Q: What does PET-OMat-S (machine-learned potential) give for In2AlP2As in I-4m2, #119?
A: The bulk modulus K is 62 GPa.

Q: What does PET-OMAD-S+D3(BJ) (machine-learned potential) give for In3GaSe3S in P3m1, #156 (P = 1 GPa)?
A: The wavenumber of the lowest-lying optical phonon at the Brillouin zone centre (negative if imaginary) is 24.08 cm⁻¹.

Task: estimate the PBEsol result for zinc-blende ZnS ((001) in-plane biaxial strain of -3%).
Answer: wavenumber of the lowest-lying optical phonon at the Brillouin zone centre (negative if imaginary) 288.0 cm⁻¹, Tr(κL)/3 at 300 K 43.74 W/(m·K), lattice thermal conductivity perpendicular to the c axis at 300 K 42.09 W/(m·K), κph ∥ c at 300 K 47.02 W/(m·K) and Tr(κL)/3 at 300 K with zero isotopic mass variance 51.46 W/(m·K)
Measurements on ZnS (cubic, F-43m) find a thermal conductivity of 27 W/(m K) (single crystal, undoped). Measurements on unstrained ZnS (F-43m) find a thermal conductivity of 27 W/(m K) (300 K) and a thermal conductivity of 27 W/(m K) (m-ZnS grade).

Task: estimate the SevenNet-l3i5 (machine-learned potential) result for TaRhCo2 in P4/mmm.
Answer: G_VRH 58.92 GPa, Young's modulus (Voigt–Reuss–Hill average) 162.1 GPa, elastic constant C11 311.3 GPa, elastic constant C12 183.1 GPa, elastic constant C13 183.3 GPa and elastic constant C33 250.3 GPa

Task: estimate the the study of a defect (r²SCAN, against HSE06's band edges) result for interstitial H in AgSbP14 in Pnma.
Answer: energy of formation of the defect with the Fermi energy at the gap centre, in the growth limit that favours it 1.14 eV and defect formation energy of interstitial hydrogen in the +1 charge state for EF at the top of the valence band 0.22 eV

Task: estimate the r²SCAN+U+rVV10 result for Li5Mn3O8 in C2/m (remark: the magnetic order is undecided).
Answer: largest local moment 3.31 μB, magnetization 0.87 T and FM stabilisation energy against the most favourable competing order 1 meV per magnetic atom

Task: estimate the r2SCAN result for Li3NiCu5Ge3 in P4/nmm, #129.
Answer: density 6.99 g/cm3, formation energy ΔEcp relative to the most competing phases 24 meV/atom, atomization energy per atom 3.56 eV/atom and density of states at the Fermi level 0.28 per eV per atom

Q: What does r2SCAN give for GeOsS in Pmn21, #31?
A: The high-frequency dielectric constant ε∞ is 17.15, the lowest zone-center optical phonon frequency is 121 cm⁻¹ and the highest phonon frequency at Γ with the non-analytical term correction is 446 cm⁻¹.

Task: estimate the PBEsol result for ScMo2B6 in C2/m.
Answer: volume per atom 8.8 Å^3/atom

Q: What does PBEsol with the coupling to phonons give for Li2MgZn in F-43m, #216?
A: The linear specific heat coefficient is 4.95 mJ/(mol K²).

Q: What does CHGNet 0.3.0+D3(BJ) (machine-learned potential) give for an ultrathin sheet of CdCl2-type NiCl2 (3-layer-thick film)?
A: The cleavage energy Ecl is 0.28 J/m2.

Task: estimate the PBEsol result for TlSe-type TlInS2.
Answer: directional harmonic mean hole mass ⟨1/mh*⟩⁻¹ 0.500 m₀, G_VRH 15.22 GPa, Young's modulus (Voigt–Reuss–Hill average) 39.55 GPa, elastic constant C11 52.45 GPa and elastic constant C12 16.93 GPa

Task: estimate the r2SCAN result for CaMnAs2 in Imm2, #44.
Answer: density 4.78 g/cm3, formation energy ΔEcp relative to the most competing phases 5 meV/atom and atomization energy per atom 3.66 eV/atom

Task: estimate the PBEsol result for beta-NiAs2.
Answer: formation enthalpy -0.30 eV/atom

Q: What does revPBE give for NaCl (P = 8 GPa)?
A: The calculated energy band gap is 6.33 eV.
In experiments on NaCl (Fm-3m) at ambient pressure, the band gap is 8.81 eV.

Task: estimate the r²SCAN+rVV10 result for Li3Br3(ClO2)2 in C2.
Answer: lowest zone-center optical phonon frequency 40 cm⁻¹ and highest phonon frequency at Γ with the non-analytical term correction 855 cm⁻¹

Task: estimate the MACE-MPA-0 (machine-learned potential) result for RuMo3N4 in P-6m2, #187.
Answer: wavenumber of the lowest-lying optical phonon at the Brillouin zone centre (negative if imaginary) 38.87 cm⁻¹

Task: estimate the r2SCAN result for KBeP in P-6m2, #187.
Answer: volume per atom 20.8 Å^3/atom

Task: estimate the r2SCAN result for SmZn3As4 in R3m, #160.
Answer: density 5.83 g/cm3, formation energy ΔEcp relative to the most competing phases 82 meV/atom and density of states at the Fermi level 0.26 per eV per atom

Task: estimate the r2SCAN result for Ga2GeP2 in Imm2, #44.
Answer: calculated minimum direct band gap 1.53 eV

Task: estimate the HSE06@PBE result for CdCO3 in R-3c, #167 (using the ZnCO3 cell parameters).
Answer: calculated direct band gap 6.311 eV

Q: What does r²SCAN+rVV10 give for kermesite (Sb2OS2) in P-1?
A: The formation enthalpy is -0.70 eV/atom.

Task: estimate the r²SCAN+rVV10 result for LaSbTe in P4/nmm, #129.
Answer: density 6.92 g/cm3, formation energy ΔEcp relative to the most competing phases 6 meV/atom, atomization energy per atom 4.67 eV/atom and density of states at the Fermi level 0.23 per eV per atom

Q: What does PBEsol give for VSe in P63/mmc, #194 (remark: not the ground state)?
A: The magnetic moment per atom is 1.01 μB per atom.

Q: What does r²SCAN+rVV10 give for rhombohedral BS?
A: The formation enthalpy is -0.49 eV/atom.

Q: What does PBEsol give for the (100) SnSiO4 surface in I-4, #82 (d_slab = 5.3 Å)?
A: The calculated energy band gap is 2.49 eV.

Q: What does r2SCAN give for Al (-2% strain applied along the [001] axis)?
A: The ρλ perpendicular to the c-axis is 5.207 10⁻¹⁶ Ω m², the (ρλ)_c is 5.476 10⁻¹⁶ Ω m² and the uniaxial normal stress (compression negative) is -2.535 GPa.

Q: What does LDA give for a sheet of BiSbSe2Te in R-3m (3 layers)?
A: The surface ionization energy is 5.48 eV.

Q: What does PET-OMat-S+D3(BJ) (machine-learned potential) give for an ultrathin sheet of In5GaTe3Se3 in Cm, #8 (2-layer-thick film)?
A: The cleavage energy Ecl is 0.31 J/m2.

Q: What does PW91 give for SrCuP in P63/mmc, #194 (remark: doubtful: it includes the strain energy of another functional's geometry)?
A: The formation enthalpy is -0.85 eV/atom.

Q: What does vdW-DF-cx give for NaBaTeCl in P4/nmm, #129?
A: The density is 4.23 g/cm3 and the formation energy ΔEcp relative to the most competing phases is 86 meV/atom.

Task: estimate the r²SCAN+U result for NaLaVO4 in P4/nmm.
Answer: largest local moment 0.69 μB, magnetization 0.00 T and FM stabilisation energy against the most favourable competing order -54.3 meV per magnetic atom